Simulation summary

compound, space group, case, method, remark, top zone-centre optical mode [1/cm], expt.
Pd5V, Cmmm, -, PET-OMat-S (machine-learned potential), without LO-TO splitting, 214, -
Ga2AlCrSe6, C2/c, -, DFT-r2SCAN, without LO-TO splitting, 310, -
ScLaInSn, F-43m, -, DFT-HSE06, without LO-TO splitting, 137, -
La2CoMnO6 (lanthanum cobalt manganite), R-3, -, PBEsol+U, without LO-TO splitting, 582, "La2CoMnO6 (P21/c): highest zone-centre phonon 642 cm⁻¹ (polycrystal, 295 K, Raman)"
TeO2 (tellurium dioxide), Fdd2, "[100], [010] shear strain component = +3%", DFT-PBEsol, doubtful: it relaxed to a cell whose proportions differ from the given one's by over 8%; without LO-TO splitting, 704, "TeO2 (P41212): highest zone-centre phonon 786 cm⁻¹ (at 85 K, by Raman scattering, on a single crystal)"
DyPt2Ge2, P4/nmm, -, DFT-r2SCAN, has imaginary modes; without LO-TO splitting, 262, -
In3Hg2CdSb3S3, Cm, -, MACE-MPA-0 (machine-learned potential), without LO-TO splitting, 263, -
Mg4K2Cs2SbAs3, I4mm, under biaxial strain of +1.5% in the (001) plane, DFT-r2SCAN, without LO-TO splitting, 305, -
CdNaAgSiS4, I-4, -, Hartree-Fock, without LO-TO splitting, 540, -
Sc2PBi, P63/mmc, at 1.5 GPa, MACE-MPA-0 (machine-learned potential), without LO-TO splitting, 330, -
Sc3Cu4Si4, Immm, -, DFT-r2SCAN, without LO-TO splitting, 414, -
Zn2PtTi5, I4/mmm, -, MACE-MPA-0 (machine-learned potential), without LO-TO splitting, 251, -
Ba3BAsS7, Pnma, -, r2SCAN+rVV10, without LO-TO splitting, 864, -
La2SiO5, C2/c, +3% biaxial strain in the (001) plane, DFT-r2SCAN, without LO-TO splitting, 921, -
PdLa2, Pnma, -, PET-OMat-S (machine-learned potential), without LO-TO splitting, 113, -
Co2IrNb, P4/mmm, -, DFT-PBEsol, without LO-TO splitting, 241, -
Cd2Sr2As3, C2/m, -, SevenNet-l3i5 (machine-learned potential), without LO-TO splitting, 203, -
SnMgCs2S4, I-42m, -, PET-MAD-S 1.6 (machine-learned potential), without LO-TO splitting, 356, -
GaIrRuZr, F-43m, -, DFT-r2SCAN, without LO-TO splitting, 224, -
RhLaSiP, P4/nmm, -, DFT-PBEsol, without LO-TO splitting, 501, -
LiNbO3-type zinc metastannate, -, [1-100] axis strained uniaxially by +4.5%, DFT-PBEsol, without LO-TO splitting, 656, -
VNb2TaN4, Pmm2, +3% biaxial (001) strain at constant perpendicular cell length, PET-OMAD-S+D3(BJ) (machine-learned potential), without LO-TO splitting, 608, -
CdYAuGa, F-43m, -, PET-OMat-S (machine-learned potential), without LO-TO splitting, 149, -
KCo2P2, I4/mmm, -, DFT-HSE06, without LO-TO splitting, 416, -